Simulation summary

When Sc4ZrPt5 (space group P4/mmm) is calculated with r2SCAN, the volume is 17.9 Å³ per atom. When InSeH (space group P1) is calculated with MACE-MPA-0+D3(BJ) (machine-learned potential) (remark: doubtful), the volume is 25.2 Å³ per atom. We ran PET-OMat-S (machine-learned potential) on Ba2FeH6 (space group Fm-3m) and found that its volume is 13.8 Å³ per atom. When Mg4HfSiO8 (space group F-43m) is calculated with r2SCAN, the volume is 10.5 Å³ per atom. Experimentally, Zr4Pd2O (Fd-3m) has a volume of 17.24 Å³/atom (diffraction). When η-Zr4Pd2O is calculated with PBEsol, the volume is 17.0 Å³ per atom. When Cu3Ag (space group Imma) is calculated with r2SCAN, the volume is 12.9 Å³ per atom. When SbSO (space group I4/mmm) is calculated with SevenNet-0 (machine-learned potential), the volume is 17.7 Å³ per atom. We ran PBEsol on RbPbTlBr6 (space group P312) (+0.75% biaxial strain in the (11-20) plane) and found that its volume is 39.7 Å³ per atom. When BaHgIn (space group C2/m) is calculated with r2SCAN, the volume is 32.1 Å³ per atom. When Sr6Pd2N (space group P21/c) is calculated with r2SCAN, the volume is 32.5 Å³ per atom. When SbGa3P4 (space group P3m1) is calculated with PBEsol, the volume is 22.3 Å³ per atom. We ran r2SCAN on Y3Au5Al6 (space group Pmmn) and found that its volume is 19.0 Å³ per atom. When Ruddlesden–Popper Sr3V2O7 (space group I4/mmm) is calculated with HSE06, the volume is 12.5 Å³ per atom. When LaYO3 (space group Ibca) is calculated with r2SCAN, the volume is 16.6 Å³ per atom. When Mg6GeO8 (space group Fm-3m) (+0.8% equibiaxial strain in (001)) is calculated with r2SCAN, the volume is 9.9 Å³ per atom. When Ba7SrCu16O16 (space group I-42m) is calculated with r2SCANh, the volume is 16.2 Å³ per atom. We ran r2SCAN on Sc3Sb2Te (space group P-3m1) and found that its volume is 25.5 Å³ per atom. We ran PET-OMat-S (machine-learned potential) on Pd2In3 (space group P-3m1) (-1% uniaxial strain along [11-20]) and found that its volume is 20.7 Å³ per atom. When LiAlSe2 (space group Pna21) is calculated with r2SCAN, the volume is 23.3 Å³ per atom. We ran r2SCAN on Pb2Mg2SSe3 (space group P3m1) and found that its volume is 30.8 Å³ per atom. When Ca6La2Mn7CrO24 (space group P-1) is calculated with r2SCAN+U, the volume is 10.8 Å³ per atom. Experiment gives Na4Mg(SCN)6 (P-31c) a volume of 19.66 Å³/atom (diffraction). We ran r2SCAN on Na4Mg(SCN)6 (space group P-31c) and found that its volume is 19.3 Å³ per atom. We ran MACE-MPA-0 (machine-learned potential) on Ti3MoSi2 (space group Fmm2) and found that its volume is 15.0 Å³ per atom. When HfPt6Si4 (space group P-6m2) is calculated with PBEsol, the volume is 15.1 Å³ per atom. When a random alloy of Ca0.625Cr0.375O (space group Fm-3m) is calculated with r2SCAN (remark: The cell didn't keep the structure that is given, since it was strained by 5%, so its values are those of a distorted form), the volume is 12.6 Å³ per atom. We ran r2SCAN on LiRu2B2 (space group P4/mbm) and found that its volume is 9.6 Å³ per atom. We ran r2SCAN+U+rVV10 on KCoMnCl6 (space group P1) and found that its volume is 25.8 Å³ per atom. When RbCoRuF6 (space group P-1) is calculated with r2SCAN+U, the volume is 15.6 Å³ per atom. When V2IrGe (space group P21/m) is calculated with r2SCAN, the volume is 13.8 Å³ per atom. When ordered InAs0.25Sb0.75 (space group Pmm2) is calculated with PBEsol, the volume is 33.0 Å³ per atom. In experiments on ZnCN2 (I-42d), the volume is 13.16 Å³/atom (293 K, diffraction). We ran rVV10 on ZnCN2 (space group R-3m) and found that its volume is 11.0 Å³ per atom. When AlNbO4 (space group Pnc2) is calculated with SevenNet-0 (machine-learned potential), the volume is 10.5 Å³ per atom.